DFT results

According to r2SCAN meta-GGA, rhombohedral V2AlC (R-3m) (lattice fixed to that of Ti2AlC) has a resistivity from phonons at 300 K (in the basal plane) of 71.37 μΩ cm, a resistivity from phonons at 300 K (along c) of 56.55 μΩ cm, an electron-phonon coupling constant λ of 0.721 and an electrons' mean free path at 300 K of 2.126 nm. Experiment gives unstrained V2AlC (MAX phase) a resistivity of 25 μΩ cm (300 K, residual resistivity ratio 7.1). Experiment gives unstrained V2AlC (P63/mmc) a resistivity of 26 μΩ cm (295 K). At the r2SCAN meta-GGA level, hexagonal La3NiAl5 (P-62m) shows a resistivity from phonons at 300 K (in the basal plane) of 92.39 μΩ cm, a resistivity from phonons at 300 K (along c) of 100.4 μΩ cm, an electron-phonon coupling constant λ of 0.460 and an electrons' mean free path at 300 K of 3.219 nm. At the r2SCAN meta-GGA level, hexagonal CuInSn (P6_3mc) shows a resistivity from phonons at 300 K (in the basal plane) of 12.82 μΩ cm, a resistivity from phonons at 300 K (along c) of 14.58 μΩ cm, an electron-phonon coupling constant λ of 0.631 and an electrons' mean free path at 300 K of 7.737 nm. According to r2SCAN meta-GGA, tetragonal AgLaPt (P4/nmm) has a resistivity from phonons at 300 K (in the basal plane) of 17.19 μΩ cm, a resistivity from phonons at 300 K (along c) of 21.07 μΩ cm, an electron-phonon coupling constant λ of 0.308 and an electrons' mean free path at 300 K of 9.916 nm. At the r2SCAN meta-GGA level, tetragonal BaNiSn2Ge (I4mm) (lattice fixed to that of SrNiSn2Ge) shows a resistivity from phonons at 300 K (in the basal plane) of 21.62 μΩ cm, a resistivity from phonons at 300 K (along c) of 26.84 μΩ cm, an electron-phonon coupling constant λ of 0.333 and an electrons' mean free path at 300 K of 9.683 nm. According to r2SCAN meta-GGA, tetragonal Sr2P (I4_1/amd) (remark: doubtful) has a resistivity from phonons at 300 K (in the basal plane) of 351.6 μΩ cm, a resistivity from phonons at 300 K (along c) of 284.8 μΩ cm, an electron-phonon coupling constant λ of 0.578 and an electrons' mean free path at 300 K of 1.672 nm. According to r2SCAN meta-GGA, Mo2IrNi (I4/mmm) has a resistivity from phonons at 300 K (in the basal plane) of 22.20 μΩ cm, a resistivity from phonons at 300 K (along c) of 57.27 μΩ cm, an electron-phonon coupling constant λ of 1.132 and an electrons' mean free path at 300 K of 5.485 nm. At the GGA-PBEsol level, rhombohedral LaNi2Ga (R-3m) (lattice fixed to that of LaNi2Si) shows a resistivity from phonons at 300 K (in the basal plane) of 21.86 μΩ cm, a resistivity from phonons at 300 K (along c) of 47.20 μΩ cm, an electron-phonon coupling constant λ of 0.659 and an electrons' mean free path at 300 K of 4.280 nm. At the r2SCAN meta-GGA level, hexagonal HfWRuC (P-6m2) (lattice fixed to that of TiWRuC) shows a resistivity from phonons at 300 K (in the basal plane) of 16.29 μΩ cm, a resistivity from phonons at 300 K (along c) of 66.43 μΩ cm, an electron-phonon coupling constant λ of 0.405 and an electrons' mean free path at 300 K of 6.080 nm. According to r2SCAN meta-GGA, hexagonal Mo2BGe (P6_3/mmc) has a resistivity from phonons at 300 K (in the basal plane) of 33.58 μΩ cm, a resistivity from phonons at 300 K (along c) of 25.45 μΩ cm, an electron-phonon coupling constant λ of 0.689 and an electrons' mean free path at 300 K of 4.514 nm. According to r2SCAN meta-GGA, tetragonal CaHfSb (P4/nmm) has a resistivity from phonons at 300 K (in the basal plane) of 17.66 μΩ cm, a resistivity from phonons at 300 K (along c) of 232.2 μΩ cm, an electron-phonon coupling constant λ of 0.175 and an electrons' mean free path at 300 K of 17.63 nm. At the GGA-PBEsol level, tetragonal BaPd2P2 (P4/mmm) shows a resistivity from phonons at 300 K (in the basal plane) of 17.09 μΩ cm, a resistivity from phonons at 300 K (along c) of 47.78 μΩ cm, an electron-phonon coupling constant λ of 0.349 and an electrons' mean free path at 300 K of 10.37 nm. According to r2SCAN meta-GGA, tetragonal Ta4GaSi (I422) has a resistivity from phonons at 300 K (in the basal plane) of 71.52 μΩ cm, a resistivity from phonons at 300 K (along c) of 21.94 μΩ cm, an electron-phonon coupling constant λ of 0.446 and an electrons' mean free path at 300 K of 4.138 nm. According to r2SCAN meta-GGA, rhombohedral CdY4Zn2Al (R-3m) has a resistivity from phonons at 300 K (in the basal plane) of 44.39 μΩ cm, a resistivity from phonons at 300 K (along c) of 56.33 μΩ cm, an electron-phonon coupling constant λ of 0.402 and an electrons' mean free path at 300 K of 4.092 nm. At the r2SCAN meta-GGA level, tetragonal ZrNi2Si2 (I4/mmm) (+1.5% axial strain along [001] at fixed cross-section) shows a resistivity from phonons at 300 K (in the basal plane) of 16.88 μΩ cm, a resistivity from phonons at 300 K (along c) of 9.065 μΩ cm, an electron-phonon coupling constant λ of 0.298 and an electrons' mean free path at 300 K of 8.274 nm. At the GGA-PBEsol level, tetragonal TaAu (P4/nmm) ((4+4) SL) shows a resistivity from phonons at 300 K (in the basal plane) of 22.49 μΩ cm, a resistivity from phonons at 300 K (along c) of 34.40 μΩ cm, an electron-phonon coupling constant λ of 0.390 and an electrons' mean free path at 300 K of 5.766 nm. At the r2SCAN meta-GGA level, tetragonal VTa2B2 (P4/mbm) (lattice fixed to that of VMo2B2) shows a resistivity from phonons at 300 K (in the basal plane) of 8.122 μΩ cm, a resistivity from phonons at 300 K (along c) of 5.473 μΩ cm, an electron-phonon coupling constant λ of 0.151 and an electrons' mean free path at 300 K of 21.07 nm.